Calculated properties

We ran r2SCAN+rVV10 on the (100) face of CoSn4 (P4/nbm) (t_film = 12.4 Å) (remark: doubtful) and found that its density of states N(E) averaged over approximately EF ± 0.2 eV is 0.474 states/eV per atom. We ran DFT (LDA) on NaTiS2 (P-3m1) and found that its density of states N(E) averaged over approximately EF ± 0.2 eV is 0.549 states/eV per atom and its mean Fermi velocity ⟨vF⟩ is 3.448 10⁵ m/s. We ran SCAN on C54 titanium digermanide (Fddd) and found that its density of states N(E) averaged over approximately EF ± 0.2 eV is 0.341 states/eV per atom. We ran r2SCAN+SOC on Ti2VAg (P42/mmc) and found that its density of states N(E) averaged over approximately EF ± 0.2 eV is 0.884 states/eV per atom. We ran DFT-PBEsol on CaLa2GeO (P4/mmm) and found that its density of states N(E) averaged over approximately EF ± 0.2 eV is 0.819 states/eV per atom, its Hill-averaged shear modulus GH is 35.86 GPa, its isotropic Young's modulus in the Voigt–Reuss–Hill (VRH) scheme is 92.64 GPa, its single-crystal elastic constant C11 is 145.5 GPa, its single-crystal elastic constant C12 is 31.76 GPa and its single-crystal elastic constant C13 is 48.02 GPa. When the (0001) face of NiSn3 (P6_3/m) (t_film = 7.9 Å) is calculated with DFT-HSE06 (remark: doubtful), the density of states N(E) averaged over approximately EF ± 0.2 eV is 0.461 states/eV per atom. We ran DFT-r2SCAN on Cu6Si (P4/mmm) and found that its density of states N(E) averaged over approximately EF ± 0.2 eV is 0.277 states/eV per atom, its single-crystal elastic constant C11 is 231.8 GPa, its single-crystal elastic constant C12 is 45.73 GPa, its single-crystal elastic constant C13 is 149.8 GPa, its single-crystal elastic constant C33 is 161.5 GPa and its single-crystal elastic constant C44 is 61.83 GPa. When ScRhSnAl4 (P4/mmm) (-1% biaxial strain in the (100) plane) is calculated with DFT-PBEsol, the density of states N(E) averaged over approximately EF ± 0.2 eV is 0.338 states/eV per atom, the strain energy Es is 2.536 meV/atom and the mean biaxial stress (tension positive) is -2.330 GPa. We ran HSE12s on Au3Cd4 (I4/mmm) and found that its density of states N(E) averaged over approximately EF ± 0.2 eV is 0.231 states/eV per atom. We ran MVS on HfSe3TeZr (P3m1) (ε_[1-100] = -0.75%, uniaxial) and found that its density of states N(E) averaged over approximately EF ± 0.2 eV is 0.100 states/eV per atom. When bismuth manganite (BiMnO3) (R3m) is calculated with MS-B86bl, the density of states N(E) averaged over approximately EF ± 0.2 eV is 0.122 states/eV per atom, the spin polarization around the Fermi energy is 100 % and the highest spin magnetic moment among all atomic sites is 3.768 Bohr magnetons. When BiMnO3 (monoclinic perovskite, C2) is measured, the ordered moment is 3.2 μB (for Mn, 20 K, neutron powder diffraction). We ran DFT-PBEsol on indium bismuthide (InBi) (P4/nmm) ((100) biaxial strain, ε = -2.4%) (remark: doubtful) and found that its density of states N(E) averaged over approximately EF ± 0.2 eV is 0.326 states/eV per atom, its mean Fermi velocity ⟨vF⟩ is 6.473 10⁵ m/s and its strain energy Es is 5.555 meV/atom. When Al4AuCu (I422) is calculated with DFT-HSE06 (remark: doubtful), the density of states N(E) averaged over approximately EF ± 0.2 eV is 0.238 states/eV per atom. We ran DFT-HSE06 on GaPt2Sc (P4/mmm) and found that its density of states N(E) averaged over approximately EF ± 0.2 eV is 0.239 states/eV per atom. We ran MS-PBEl on Te4Zr5 (I4/m) (ε_[100] = +3%, uniaxial) and found that its density of states N(E) averaged over approximately EF ± 0.2 eV is 0.623 states/eV per atom. We ran DFT-PBEsol on Fe3Sn2 (R-3m) ((0001) biaxial strain, ε = -3%) and found that its density of states N(E) averaged over approximately EF ± 0.2 eV is 0.628 states/eV per atom, its spin polarization around the Fermi energy is 3.72 %, its highest spin magnetic moment among all atomic sites is 1.993 Bohr magnetons and its mean biaxial stress (tension positive) is -11.00 GPa. Experiment gives unstrained Fe3Sn2 (R-3m) an ordered moment of 2.1 μB (single crystal, for Fe, 5 K, saturation magnetization per Fe). When Ag3Cu (P-6m2) is calculated with DFT-HSE06, the density of states N(E) averaged over approximately EF ± 0.2 eV is 0.242 states/eV per atom, the Hill-averaged shear modulus GH is 29.78 GPa, the isotropic Young's modulus in the Voigt–Reuss–Hill (VRH) scheme is 80.79 GPa, the single-crystal elastic constant C11 is 143.0 GPa, the single-crystal elastic constant C12 is 86.00 GPa and the single-crystal elastic constant C13 is 60.07 GPa. We ran DFT (LDA) on CoIr7 (Fm-3m) and found that its density of states N(E) averaged over approximately EF ± 0.2 eV is 1.231 states/eV per atom and its highest spin magnetic moment among all atomic sites is 0.000 Bohr magnetons. When CHf2V (P6_3/mmc) is calculated with SCAN+rVV10, the density of states N(E) averaged over approximately EF ± 0.2 eV is 0.827 states/eV per atom, the spin polarization around the Fermi energy is 11.54 % and the highest spin magnetic moment among all atomic sites is 1.772 Bohr magnetons. When MnTe8Ti (P422) is calculated with r2SCAN+SOC, the density of states N(E) averaged over approximately EF ± 0.2 eV is 0.425 states/eV per atom, the highest spin magnetic moment among all atomic sites is 4.108 Bohr magnetons and the largest single-atom μ_orb (magnitude) is 0.019 Bohr magnetons. When Ni5SiAs (P4/mmm) (+0.5% uniaxial strain along [001]) is calculated with SCAN+rVV10, the density of states N(E) averaged over approximately EF ± 0.2 eV is 0.508 states/eV per atom. When AuZn5 (Amm2) is calculated with DFT-HSE06, the density of states N(E) averaged over approximately EF ± 0.2 eV is 0.161 states/eV per atom. When the (0001) face of Au2Zn3 (P-3m1) (t_film = 10.6 Å) is calculated with DFT-PBEsol (remark: doubtful), the density of states N(E) averaged over approximately EF ± 0.2 eV is 0.308 states/eV per atom. We ran r2SCAN+rVV10 on Se2Te2TiZr (P3m1) (ε_[11-20] = -1%, uniaxial) and found that its density of states N(E) averaged over approximately EF ± 0.2 eV is 0.281 states/eV per atom.